DFT results

At the DFT-HSE06 level, Ba2Ni3Fe8Sb2O22 in C2/m shows a max abs(m) in Fe atomic spheres of 4.00 μB, a max abs(m) in Ni atomic spheres of 1.66 μB and a max abs(m) in O atomic spheres of 0.29 μB.
According to r²SCAN+U, FeAl2(PO4)3 in P1 has a shear elastic modulus of 24.2 GPa, an E-modulus of 42.2 GPa, a lateral contraction ratio ν of -0.13, a calculated density of 2.44 g cm⁻³, a K of 11.1 GPa and a universal anisotropy index (5G_V/GR + KV/KR − 6) of 1.1.
According to r²SCAN+U, Ca3Mn2O7 in Cmc21 has a ΔHf of -2.68 eV per atom.
At the HSE06+D3 level, SnNb2O6 in C2/c shows a theoretical energy band gap of 2.55 eV. Experiment gives it a band gap of 2.4 eV.
At the DFT-r2SCAN level, NpMn2 in Fd-3m shows an interband contribution to ε2 at 0.5 eV of 56, an interband contribution to ε2 at 0.75 eV of 51, an interband contribution to ε2 at 1 eV of 46, an interband contribution to ε2 at 1.25 eV of 56, an interband contribution to ε2 at 1.5 eV of 52 and an interband contribution to ε2 at 2 eV of 29.
At the DFT-r2SCAN level, GeSiS4 in I-4 (temperature: 600 K) shows a cubic-to-harmonic force ratio in percent at classical thermal displacements of 22, a % of heat-carrying phonon scattering from 4ph processes of 18 and a coherences' conductivity κC as a percentage of total lattice thermal conductivity of 2.
At the DFT-r2SCAN level, Zr5SnSb3 in P63/mcm shows an abs. cross section per particle volume (small sphere in water, 400–700 nm) of 15 μm²/μm³ and an abs. cross section per particle volume (small sphere in water, 700–1350 nm) of 5.0 μm²/μm³.
According to r²SCAN+rVV10 with HSE06 band edges, a potassium-site vacancy (V_K) in K2GeAs2 in Ibam (Δμ at the growth limit of lowest defect ΔHf) (remark: further charges may be stable) has a ΔEf(q = 0) with the Fermi energy at the VBM of 1.36 eV and a ΔEf(q = -1) with the Fermi energy at the VBM of 1.63 eV.
At the DFT-HSE06 level, Rb2ZrCl8 in C2/m shows a theoretical smallest valence-to-conduction band separation at the same k-point of 4.19 eV and a theoretical fundamental gap including spin–orbit effects of 4.17 eV.
At the DFT-r2SCAN level, LiCeZrN3 in P21/m shows a ΔHf of -1.48 eV per atom.
According to r²SCAN+rVV10, TlAgTe in Pnma has a density-of-states mass of conduction electrons of 0.69 m_e, a conduction band effective density of states Nc at room temperature of 1.4e+19 cm^-3, a splitting between the lowest and second-lowest conduction bands of 0.00 eV, an effective hole mass of 0.62 m_e, a hole DOS effective mass of 1.2 m_e and an effective density of states in the valence band at room temperature of 3.1e+19 cm^-3.
At the r²SCAN+rVV10 level, MoTeS4 in P2/m (+3% biaxial strain in (100), no Poisson relaxation) shows a lowest optical phonon frequency at Γ (imaginary shown as negative) of 76.49 cm-1.
At the r²SCAN + SOC level, In2Se5 in I4/m shows a spin splitting ΔEVB of 0.00 meV, a spin-splitting coefficient αVB of 0.00 eV Å, a conduction-band spin splitting of 0.00 meV and a coefficient α of the linear-in-k spin splitting in the conduction band of 0.00 eV Å.
According to r²SCAN+rVV10, against HSE06's band edges, hafnium at the vanadium position (Hf_V) in β-V2O5 has an EC − ED of 2.08 eV, a defect acceptor level above the valence band edge of 0.97 eV, a distance of the deepest charge transition level from the closer band edge of 0.97 eV, a defect-related photoluminescence (PL) peak energy of 0.93 eV and a classical barrier for nonradiative carrier capture of 0.22 eV.
At the DFT-r2SCAN level, Sr3Ca2Pd2 in C2/m shows a size of the Pd NMR quadrupolar coupling CQ of 50.9 MHz and a max. NQR freq. (Pd) of 14.0 MHz.
According to DFT-r2SCAN, CuSn(BO3)2 in P-1 has an effective mass of holes at 6° to the b-axis of 9.1 m_e, a hole effective mass at 22° from the a axis of 20 m_e and a hole eff. mass (4° from ab-plane normal) of 48 m_e.